DFT results

LaMgIn2Al intermetallic in I-4m2 was studied in r2SCAN, where its optical absorption per unit volume of a small spherical particle in water between 400 and 700 nm equals 13 μm²/μm³ and its optical absorption per unit volume of a small spherical particle in water between 700 and 1350 nm equals 5.1 μm²/μm³.
Within r2SCAN+rVV10, Tl3Sr2UTe6 in C2/m is found to have a Te 5s orbital occupancy per atom of 1.7, an occupied Te 5s band center relative to the valence band maximum of -10.10 eV, a Te 5p orbital occupancy per atom of 4.6 and an occupied Te 5p band center relative to the valence band maximum of -1.56 eV.
Within r2SCAN with spin–orbit coupling, conduction electrons in silver gold fluoride (AgAuF6) in R-3 (remark: The undoped crystal's own electrons and holes change the coefficient by 10 μV/K or more up to 10¹⁸ per cm³ at 600 K and up to 10¹⁹ at 900 K, and the second set's often at heavier doping and lower temperature too. Those values, of which some even have their sign reversed, hang on the gap, and on giving electrons and holes the same relaxation time. r2SCAN usually makes a gap too narrow. HSE06 gives these bands a gap of 1.39 eV) is found to have a S at carrier concentration 1e+18 cm⁻³ and T = 900 K of 42 μV/K, a S at carrier concentration 1e+19 cm⁻³ and T = 900 K of -230 μV/K, a S at carrier concentration 1e+20 cm⁻³ and T = 900 K of -392 μV/K and a S at carrier concentration 1e+21 cm⁻³ and T = 900 K of -205 μV/K.
Within r2SCAN, magnesium tungsten nitride (Mg3WN4) in Pmn2_1 is found to have an energy offset between the first and second valence bands of 0.00 eV.
Ca2In in Cmcm (at 3 GPa) was studied in HSE06, where its density of states N(E) averaged over approximately EF ± 0.2 eV equals 0.512 states/eV per atom.
strontium zinc cobalt oxide (Sr3ZnCoO6) in C2/c was studied in r2SCAN+U, where its EFG Vzz (Zn) equals -5.16 ×10²¹ V/m², its electric field gradient asymmetry η at the zinc nucleus equals 0.15, its modulus of the zinc nuclear quadrupole coupling e²Qq/h equals 15.2 MHz, its highest Zn NQR frequency equals 4.54 MHz, its EFG Vzz (Co) equals -14.4 ×10²¹ V/m² and its electric field gradient asymmetry η at the cobalt nucleus equals 0.49.
the β-Al1.25In0.25Ga0.5O3–β-Ga2O3 heterointerface (substrate: β-Al1.25In0.25Ga0.5O3(−201)) was studied in a dielectric-dependent hybrid with spin–orbit coupling, where its barrier height for electrons going from β-Al1.25In0.25Ga0.5O3 to β-Ga2O3 equals -0.765 eV, its calculated Eg(β-Al1.25In0.25Ga0.5O3) equals 6.013 eV and its calculated Eg(β-Ga2O3) equals 5.153 eV.
Rb3La2YTe6 in C2/m was studied in r2SCAN+rVV10, where its Rb 4p orbital occupancy per atom equals 6.0, its occupied Rb 4p band center relative to the valence band maximum equals -10.85 eV, its La 5d orbital occupancy per atom equals 1.8, its La 4f orbital occupancy per atom equals 0.2, its occupied La 4f band center relative to the valence band maximum equals -0.76 eV and its Y 4d orbital occupancy per atom equals 1.8.
The Mg–Ba complex (Mg_{Hf}–Ba_{Hf}) in monoclinic HfO2 in P2_1/c was studied in PBE0 (remark: the host may rearrange around Ba_Hf–Mg_Hf(0); the host may rearrange around Ba_Hf–Mg_Hf(-2)), where its transition level ε(0/2−) measured from the VBM equals 1.61 eV.
parageorgbokiite (Cu5O2(SeO3)2Cl2) was studied in r2SCAN, where its modulus of rigidity (G) equals 21.7 GPa, its modulus of elasticity equals 54.7 GPa, its Poisson ratio (ν) equals 0.26, its theoretical density equals 4.62 g/cm^3, its bulk modulus equals 34.0 GPa and its elastic anisotropy (universal index) equals 2.4.
Within r2SCAN+U+rVV10, thallium copper cobalt chloride (TlCuCoCl5) in P1 is found to have a calculated band gap of 0.73 eV.
A two-dimensional (2D) nanosheet of ordered PdSe0.5S1.5 in Pc (2-layer stack) was studied in rVV10, where its cleaving energy equals 0.54 J/m^2.
Ti2N (110) (anti-rutile type) covered by Nb (110) was studied in r2SCAN+rVV10, where its work of interfacial separation per unit area equals 3.70 J/m^2, its Wad (capped at 2γ_metal) equals 3.70 J/m^2, its contact angle equals 60.4 degrees and its metal–substrate distance equals 1.65 angstrom.
When RuO2 (P42/mnm) is measured, the band gap is 0 eV (a metal, no gap). ruthenium oxide (RuO2) in P4_2/mnm was studied in PBE, where its calculated band gap equals 0.00 eV.
AuAgBr6 in R-3 was studied in HSE06, where its lowest ω_opt(Γ) (< 0 if imaginary) equals 42.19 cm-1.
Within r2SCAN+rVV10 with HSE06 band edges, MoN (11-20) [P6_3mc]/GeO2 (10-10) [P3_121] (remark: this method failed a lab check: a barrier's change between two metals on one substrate) is found to have an n-type SBH of 0.89 eV and a p-type SBH of 4.54 eV.
La6BiO12 in R-3 was studied in r2SCAN (remark: may be too low, without LO-TO splitting), where its highest lattice vibrational frequency equals 565 cm-1.
hexagonal Ge2Sb2Te5 in P-3m1 was studied in HSE06 with spin–orbit coupling, where its thermoelectric power of the undoped crystal at 300 K equals 127 μV/K.
In experiments on FeS2 (Pa-3), a = 5.418 Å (pyrite). pyrite FeS2 in Pa-3 was studied in r2SCANh, where its lattice parameter a equals 5.415 angstrom.
Within HSE06, H in an interstitial position in 3R-AgInO2 is found to have a transition level ε(+/0) measured from the VBM of 1.56 eV and a transition level ε(+/0) measured down from the CBM of 0.06 eV.
gadolinium scandium oxide (Gd3ScO6) in R-3 was studied in PBEsol, where its clamped-ion dielectric permittivity ε(∞) equals 4.55, its lattice contribution to the permittivity ε_latt equals 10.8, its n equals 2.13, its birefringence Δn equals 0.036, its sub-bandgap reflectance equals 0.131 and its electronic polarizability equals 18.6 Å³ per formula unit.
Within HSE06+D3, C10H8ClNO2S in P-1 is found to have a calculated band gap of 4.98 eV.
TiAg2Ga intermetallic in P6_3/mmc was studied in PBEsol, where its lowest ω_opt(Γ) (< 0 if imaginary) equals 16.93 cm-1.
Within HSE06, ZnSiSbP in I2_12_12_1 is found to have a calculated band gap of 1.11 eV.